InP (110) [F-43m] on CuGaS₂ (110) [I-42d] by r2SCAN+rVV10 → W_sep 0.620 J/m2, shortest interatomic distance across the interface 2.19 Å, interface dipole Δ -0.189 eV
monoclinic CaGe₂O₅ by MACE-MPA-0 (machine-learned potential) → mean atomic volume 11.9 Å³/atom [measured: CaGe2O5 (P1): volume = 11.28 Å³/atom (diffraction)]
CrPd₄Au in C2/m by r2SCAN → Cr 3d partial density of states at the Fermi level per eV per Cr atom 1.64, Pd 4d partial density of states at the Fermi level per eV per Pd atom 0.80, Au 5d partial density of states at the Fermi level per eV per Au atom 0.26
Pb₂PaMoO₆ in C2/m by r2SCAN+U → V_zz at the Pb nucleus -4.19 ×10²¹ V/m², η_Q(Pb) 0.53, V_zz at the Mo nucleus 1.89 ×10²¹ V/m², η_Q(Mo) 0.96, size of the Mo NMR quadrupolar coupling C_Q 1.01 MHz, maximum molybdenum nuclear quadrupole resonance (NQR) frequency 0.268 MHz
Fe₇Ni₅ in P4/mmm, double counting: fixed, bands: r2scan, kelvin: 600 by r2SCAN+DMFT at 600 K with a fixed double counting → magnetic-ion contribution to the states at the poorer edge of the DMFT gap (0 if there is no gap or a wide band sets it) 0.00 %
Rb₂MnCl₆ in Fm-3m by r2SCAN+U+rVV10 → shortest Mn–Cl bond length 2.29 Å, shortest Rb–Cl bond length 3.45 Å
Ca₃SiSe₅ in Pmn2₁ by r2SCAN → net magnetization 0.00 Bohr magnetons per atom
Zr₄PN₂ in Cmcm by r2SCAN → CIE 1976 lightness 79, CIE 1976 a* coordinate -3, color parameter b* 4, CIELAB chroma C* 5
Ba₂Li₆In in P-3m1 by r2SCAN → formation energy per atom -0.13 eV atom⁻¹
I4/mcm TlInSe2(100) on Pmn21 Ag3PSe4(010) by r2SCAN+rVV10 with HSE06 band edges → valence band offset E_v(film) − E_v(substrate) -0.126 eV, conduction band offset E_c(film) − E_c(substrate) -0.505 eV
SiP2O7 in P63/m, (12-30) surface by r2SCAN (remark: perhaps lowered by a distortion) → γ_surf 1.13 J/m2
MnNiSTe in R3m, neutral Mn-on-Te antisite, 28-atom cell by r2SCAN+rVV10 (remark: doubtful) → mean outward displacement of first-shell atoms from the defect site -0.709 Å, maximum host-atom displacement 0.756 Å
Cu2CoGa in P4/mmm by r2SCAN → resistivity × MFP, worst axis 13.5 ×10⁻¹⁶ Ω m², transport spin polarization 81 %
Ba₃CeNp₂O₉ in P-3m1 by HSE06 → calculated band-gap energy 2.31 eV
EuCuAs in P6₃/mmc by r2SCAN → net magnetization 2.33 Bohr magnetons per atom [measured: saturation moment per atom = 2.347 μB (hexagonal BeZrSi-type, single crystal, in a saturating field, 2 K, magnetometry)]
low-temperature tetragonal (LTT) Nd₂NiO₄ by HSE06 (remark: 4f levels left out) → calculated band-gap energy 3.44 eV